First-principles data

| Crystal | Space group | System | Theory | Remark | Mean atomic volume [Å³ per atom] | measured |
|---|---|---|---|---|---|---|
| SnAg$_2$Ba | No. 166 | - | HSE06 | - | 29 | - |
| tetradymite-type Bi$_2$Te$_2$Se | No. 166 | +4.5% uniaxial strain along [11-20] | HSE06+D3 | - | 33 | - |
| AuIrSc$_4$ | No. 123 | - | PET-OMat-S (machine-learned potential) | - | 21 | - |
| SiC7 | Cm | - | AM05 | - | 7 | - |
| Ag2In4BiSbSe4 | C222 | - | HSE06 | - | 31 | - |
| PtNiNb | No. 47 | 1 + 1 superlattice | r2SCAN | - | 14 | - |
| Mo$_{11}$Ti | No. 65 | - | EAM (force field) | - | 16 | - |
| Na$_3$Ba$_3$As$_2$Bi | No. 189 | - | MACE-MPA-0+D3(BJ) (machine-learned potential) | - | 31 | - |
| Co$_5$Rh$_4$Ru | No. 123 | - | PBEsol | doubtful: it relaxed to a cell whose proportions differ from the given one's by over 8% | 12 | - |
| AuPdSb$_4$ | No. 123 | - | r2SCAN | - | 25 | - |
| B$_5$PAs$_2$Sb$_2$ | No. 119 | - | r2SCAN | - | 15 | - |
| NiIr$_4$ | No. 71 | - | HSE06 | - | 13 | - |
| AlAuPd$_2$ | No. 123 | - | r2SCAN | - | 15 | - |
| Fe2SiO4 | R-3 | - | r²SCAN+U | - | 10 | Fe2SiO4 (Pnma): volume = 10.98 Å³/atom (diffraction) |
| Mo$_3$VNb | No. 63 | - | r²SCAN+D3(BJ)-ATM | - | 15 | - |
| InAu$_2$Sr$_5$ | No. 140 | - | r2SCAN | - | 35 | - |